{"compound": "La4Y4SnGe3N2", "space_group": "Amm2", "method": "MACE-MPA-0 (machine-learned potential)", "volume [Å³ per atom]": 25.7}
{"compound": "AuSO4", "space_group": "P-1", "system": "at 300 K", "method": "r²SCAN+rVV10", "frequency below which heat is carried in 100 nm grains (50%) [cm-1]": 50, "frequency below which heat is carried in 100 nm grains (90%) [cm-1]": 242}
{"compound": "mazorite (Ba₃(PO₄)₂)", "system": "for T = 600 K", "method": "r²SCAN", "lattice thermal conductivity [W/(m K)]": 1.0, "isotopically pure lattice thermal conductivity [W/(m K)]": 1.0, "lattice thermal conductivity in 100 nm grains [W/(m K)]": 0.96, "lattice thermal diffusivity [mm²/s]": 0.42, "isochoric heat capacity [MJ/(m³ K)]": 2.50, "heat capacity weighted anharmonic linewidth percent of frequency": 6.9}
{"compound": "orthorhombic HgZnSe₂", "space_group": "Pna2₁", "method": "r²SCAN+rVV10", "rms displacement at 298 K (Hg, a) [Å]": 0.178, "rms displacement at 298 K (Hg, b) [Å]": 0.176, "rms displacement at 298 K (Hg, c) [Å]": 0.176, "rms displacement at 298 K (Zn, a) [Å]": 0.133, "rms displacement at 298 K (Zn, b) [Å]": 0.132, "rms displacement at 298 K (Zn, c) [Å]": 0.132}
{"compound": "C15H13BrN2", "space_group": "P-1", "method": "HSE06", "calculated band gap [eV]": 3.94}
{"compound": "orthorhombic IrIn₂Sn", "space_group": "Cmcm", "method": "r²SCAN", "plasma frequency [eV]": 4.06, "rms Fermi velocity [×10⁵ m/s]": 6.36, "resistivity times mean free path [×10⁻¹⁶ Ω m²]": 20.1, "lowest plasma frequency [eV]": 3.60, "highest plasma frequency [eV]": 4.56, "resistivity times mean free path along best axis [×10⁻¹⁶ Ω m²]": 17.0}
{"compound": "orthorhombic Ni(NO₃)₂", "space_group": "Pmn2₁", "method": "r²SCAN+U shifted to the HSE06 gap", "refractive index at long wavelengths": 1.65, "electronic permittivity": 2.74, "refractive index at 589 nm": 1.68, "birefringence at long wavelengths": 0.088, "birefringence at 589 nm": 0.091, "Abbe number": 32}
{"compound": "trigonal InGaSe₂", "space_group": "P3m1", "system": "strained +3% in shear between [11-20] and [0001]", "method": "r²SCAN+D3(BJ)", "lowest optical phonon at the zone centre (negative if imaginary) [cm⁻¹]": 15.71}
{"compound": "La3WO6(BO3)", "space_group": "P63", "method": "r²SCAN", "electron Frohlich coupling": 6.32, "mean longitudinal polar phonon [meV]": 59}
{"compound": "hexagonal InMo₃Se₃", "space_group": "P6₃/m", "method": "r²SCAN+rVV10", "daylight through a 10 nm film [%]": 19, "width of hyperbolic range [eV]": 0.34, "mean interband ε2 from 800 to 2500 nm": 1.2}
{"compound": "orthorhombic Mg₅Se₄S", "space_group": "Immm", "method": "HSE06", "calculated band gap [eV]": 2.69}
{"compound": "triclinic C₂₈H₂₀Cl₆N₄", "space_group": "P-1", "method": "HSE06", "calculated band gap [eV]": 2.30}
{"compound": "orthorhombic Ba₂InAsTe₅", "space_group": "Cmc2₁", "method": "r²SCAN+rVV10", "formation energy [eV per atom]": -1.06}
{"compound": "Ge3Sn3Se4Te2", "space_group": "C2/m", "method": "PBEsol", "formation energy [eV per atom]": -0.22}
{"compound": "orthorhombic Y₆PdS₄", "space_group": "Cmcm", "method": "r²SCAN", "shear modulus [GPa]": 45.7, "Young's modulus [GPa]": 116, "Poisson ratio": 0.27, "density [g/cm³]": 5.07, "hydrostatic bulk modulus [GPa]": 85.4, "universal anisotropy index": 0.29}
{"compound": "Ca2Zn7Ga", "space_group": "P-4m2", "method": "r²SCAN", "resistivity times mean free path along worst axis [×10⁻¹⁶ Ω m²]": 15.7}
{"compound": "monoclinic Y₃Ni₄Ga₂", "space_group": "C2/m", "method": "r²SCAN", "colour CIELAB (L*)": 79, "colour CIELAB (a*)": -1, "colour CIELAB (b*)": 3, "colour CIELAB (C*)": 3}
{"compound": "scheelite ZrGeO₄", "system": "Si substituting for O, doped with 12.5% silicon", "method": "LDA", "calculated widest gap near the Fermi level [eV]": 1.999, "calculated gap between filled and empty levels [eV]": 1.999}
{"compound": "Sr3Au6Sn5", "space_group": "Pmmn", "method": "r²SCAN", "states at the Fermi level [per eV per atom]": 0.36}
{"compound": "monoclinic BaAu₂GeTe₂Se₂", "space_group": "C2", "method": "r²SCAN + SOC", "valence spin splitting [meV]": 56, "conduction spin splitting [meV]": 54}
{"compound": "orthorhombic Cu₂GeS₂Se", "space_group": "Imm2", "method": "v2-sregTM", "calculated band gap [eV]": 0.00}
{"compound": "Tm3Au3Sb4", "space_group": "I-43d", "system": "at 600 K", "method": "r²SCAN", "frequency below which heat is carried (50%) [cm-1]": 25, "frequency below which heat is carried (90%) [cm-1]": 68}
{"compound": "Cu(IO3)2", "space_group": "P21/m", "observed": "Cu(IO3)2 (P21): Curie-Weiss temperature = -2.5 K (fitted from 8 to 300 K, by magnetic susceptibility, on a powder)", "method": "r²SCAN+rVV10", "Curie temperature [K]": 12, "mean field temperature [K]": 45, "Curie Weiss temperature [K]": 45, "magnon bandwidth [meV]": 46}
{"compound": "TiTaMn", "space_group": "Imma", "method": "r²SCAN", "magnetisation [T]": 0.12, "spin polarisation at Fermi level [%]": 34}
{"compound": "orthorhombic RbBaPdF₆", "space_group": "Imma", "method": "r²SCAN", "distance to the next valence band of its spin [eV]": 0.70}
{"compound": "orthorhombic TaRh₆Pt₅", "space_group": "Cmmm", "method": "r²SCAN", "volume [Å³ per atom]": 14.6}
{"compound": "tetragonal La₂Pt₄AlSi₃", "space_group": "P-4m2", "method": "r²SCAN", "reflectance (450 nm) [%]": 43, "reflectance (550 nm) [%]": 40, "reflectance (633 nm) [%]": 49, "reflectance (650 nm) [%]": 51}
{"compound": "monoclinic K₂Na₂Gd₄Nb₂O₁₃", "space_group": "C2/c", "method": "r²SCAN", "density [g/cm³]": 5.64, "energy above competing phases [meV/atom]": -7, "cohesive energy [eV/atom]": 6.12}
{"compound": "monoclinic AuPS₂", "space_group": "Pm", "method": "r²SCAN", "powder d [pm/V]": 16.4, "largest d with pump and harmonic polarised alike [pm/V]": 21.8, "Miller ratio [pm/V]": 0.070}
{"compound": "monoclinic La₄IrAg₂", "space_group": "C2/m", "method": "r²SCAN", "mean Bader charge (La) [e]": 1.09, "mean Bader charge (Ir) [e]": -2.10, "mean Bader charge (Ag) [e]": -1.14}
{"compound": "amorphous Te-Se-Ge (36 at.% Se and 24 at.% Ge, balance Te)", "method": "r²SCAN+rVV10", "remark": "a learned potential made the glass; this method failed its lab check; its conductivities tend to be low", "Allen-Feldman thermal conductivity at 300 K [W/(m K)]": 0.122, "thermal diffusivity at 300 K [mm²/s]": 0.102}
{"compound": "trigonal Y₆MgSi₂S₁₄", "space_group": "P3", "method": "r²SCAN", "elastic constant (C11) [GPa]": 127, "elastic constant (C12) [GPa]": 40.9, "elastic constant (C13) [GPa]": 57.8, "elastic constant (C33) [GPa]": 88.7, "elastic constant (C44) [GPa]": 45.3, "elastic constant (C14) [GPa]": 1.9}